Computed values

crystal; symmetry; system; observed; method; remark; result
benitoite-type BaSi4O9; -; Cl_O, site 12l at 0.11 0.44 0.11; -; HSE06; -; "transition level (1−/1+) above Ev 4.51 eV; transition level (1−/1+) below Ec 1.68 eV"
GeBiSbSe4; -; free-standing 2D crystal; -; MS2; doubtful; VBM depth below vacuum 5.75 eV
Cu4(PO4)3; C2/c, #15; -; -; HSE06; -; calculated spin-resolved band gap (one channel) 4.16 eV
Ra2GdPaO6; Fm-3m, #225; -; -; r²SCAN; -; "convex hull distance ΔE_hull 0.0 meV per atom; cohesive energy per atom 6.57 eV/atom; ρ 8.75 g/cm^3; energy of formation including the spin-orbit interaction -3.540 eV/atom"
Hf2Ge; I4/mcm; -; -; r²SCAN; -; "ω_max 249 cm^-1; mean vibrational frequency 148 cm^-1; Debye temperature from the mean lattice vibrational frequency 284 K; widest phononic band gap 0 cm^-1; E_ZPE 27.5 meV per atom; cv at 298 K 0.166 kJ/(kg K)"
YSc2AgC; P4/mmm, #123; -; -; r²SCAN; -; worst-axis resistivity scaling figure of merit ρ0 × λ 41.6 ×10⁻¹⁶ Ω m²
Sr2NiTeO6; Fm-3m; -; Sr2NiTeO6 (C2/m): highest zone-centre phonon 762 cm⁻¹ (powder, Raman); r2SCAN+U; "has imaginary modes; without LO-TO splitting"; highest Γ-point phonon frequency 779 cm^-1
ScZrNi2; Amm2, #38; -; -; r²SCAN; -; V/N 16.4 Å³/atom